[r²SCAN] Fe4Ir (I4/m): mean imaginary dielectric constant ε₂ due to interband transitions at wavelengths of 800 to 2500 nm = 42
[r2SCAN+rVV10] K2AgAs (Cmcm): valence-band separation E_v1 − E_v2 = 0.23 eV
[HSE06 with spin–orbit coupling] AgCd2GaO4 (I-42m): 600 K conductivity-to-relaxation-time ratio (undoped) = 0.00045 ×10¹⁸ per Ω m s, 900 K conductivity-to-relaxation-time ratio (undoped) = 0.024 ×10¹⁸ per Ω m s
[r²SCAN] ScTiCo2 (P4/mmm): absolute value of the nuclear quadrupole coupling constant of titanium = 4.43 MHz, highest nuclear quadrupole resonance frequency of titanium = 0.950 MHz, principal EFG component V_zz at the Co site = 0.26 ×10²¹ V/m², η_Q(Co) = 0.93, absolute value of the nuclear quadrupole coupling constant of cobalt = 2.65 MHz, highest nuclear quadrupole resonance frequency of cobalt = 0.516 MHz
[r²SCAN] Rb2Cr2O7 (C2/c): ω_max = 1040 1/cm, frequency of the highest longitudinal optical (LO) mode at the Γ point = 1040 1/cm, phonon band center = 364 1/cm, Θ_D from the first moment of the phonon DOS = 699 K, largest gap in the phonon spectrum = 178 1/cm, ZPVE = 67.7 meV atom⁻¹
[r²SCAN] Pt6CuGa2 (P42/mnm): CIE 1976 lightness = 82, CIELAB a* = 1, colour coordinate b* = 5, metric chroma C*_ab = 5
[r²SCAN] Hg4BiS2Cl5 (P2_1), Pb-for-Hg substitution (Pb_Hg) (site 2 of 4), 1-in-8 replacement: lattice constant a = 8.162 Å, b-axis lattice constant = 10.64 Å, c-axis length = 9.087 Å, average of the 2 shortest interatomic distances from the doping site = 2.849 Å, ΔV/V (per-atom volumes) = 3.003 %
[PBEsol] HgZn3S4 (P-43m): lowest Γ-point phonon frequency excluding acoustic modes (imaginary reported as negative) = 48.87 1/cm, Tr(κ_L)/3 at 300 K = 5.309 W/(m K)
[r2SCAN+U] α-MnF4: average volume per atom = 12.1 Å^3/atom
[r²SCAN] Sc2Ni12Ge7 (P-6): N(E_F) = 0.38 per eV per atom
[evGW0] Na2Ta4O11 (R-3c), on the r2SCAN structure: calculated energy gap = 5.62 eV [experiment: band gap = 4.3 eV (powder)]
[r2SCAN+SOC] ordered Hf0.5Zr0.5Cu (P4mm): DOS near E_F (about ±0.2 eV) = 0.544 states/eV per atom, ⟨v_F⟩ = 4.678 10⁵ m/s
[r2SCAN, from the elastic constants] La2SnO5 (Pnma): polycrystalline longitudinal sound velocity = 5.67 km s⁻¹, polycrystalline shear wave velocity v_s = 2.95 km s⁻¹, Debye characteristic temperature from elastic data = 385 K
[r²SCAN] LaRuAsN (P4/nmm): principal EFG component V_zz at the N site = 2.31 ×10²¹ V/m², η_Q(N) = 0.00, absolute value of the nuclear quadrupole coupling constant of nitrogen = 1.14 MHz, highest nuclear quadrupole resonance frequency of nitrogen = 0.855 MHz
[r²SCAN] Hf3MoAl2 (P-3m1): ΔE_f = -0.38 eV atom⁻¹
[r²SCAN] In3NpF7 (Cm): hull distance = 128 meV atom⁻¹, cohesive energy per atom = 4.38 eV atom⁻¹, crystal density = 5.19 g/cm3, formation energy E_f calculated with spin–orbit coupling (SOC) = -2.763 eV atom⁻¹
[r²SCAN] Cs3BiF6 (P21/c): principal EFG component V_zz at the Bi site = 2.89 ×10²¹ V/m², η_Q(Bi) = 0.34, absolute value of the nuclear quadrupole coupling constant of bismuth = 29.5 MHz, highest nuclear quadrupole resonance frequency of bismuth = 4.87 MHz
[r²SCAN] BiTi4S8 (C2): hull distance = 56 meV atom⁻¹, cohesive energy per atom = 4.76 eV atom⁻¹, crystal density = 3.90 g/cm3, formation energy E_f calculated with spin–orbit coupling (SOC) = -1.302 eV atom⁻¹
[r²SCAN] YScAu4Zn2 (R-3m): principal EFG component V_zz at the Zn site = 3.69 ×10²¹ V/m², η_Q(Zn) = 0.00, absolute value of the nuclear quadrupole coupling constant of zinc = 10.9 MHz, highest nuclear quadrupole resonance frequency of zinc = 3.26 MHz
[r2SCAN with HSE06 band edges] tetragonal perovskite BaTiO3, Ru-for-Ba substitution (Ru_Ba) (remark: further charges may be stable; By its imaginary polar vibration the perfect crystal would distort at 0 K, and these numbers are for the undistorted form): N_unpaired (q = +4) = 0.00, N_unpaired (q = +2) = 4, N_unpaired (q = +1) = 1, N_unpaired (q = 0) = 0.00, N_unpaired (q = -1) = 1, N_unpaired (q = -2) = 0.00
[r²SCAN] ordered Mg1.5Zn4.5Ga (Immm): ⟨V_Bader⟩(Mg) = 6.6 Å^3, ⟨V_Bader⟩(Zn) = 18.9 Å^3, ⟨V_Bader⟩(Ga) = 19.3 Å^3
[evGW0@r2SCAN] SrCaPb2Te4 (Cmmm): calculated energy gap = 1.53 eV
[r²SCAN] Li2Al2SiO6 (C222): ΔE_f = -2.97 eV atom⁻¹
[r2SCAN+U] MnScO3 (P6_3cm), 600 K: phonon frequency at 50% of cumulative κ_lat (grain size 100 nm) = 99 1/cm, phonon frequency at 90% of cumulative κ_lat (grain size 100 nm) = 266 1/cm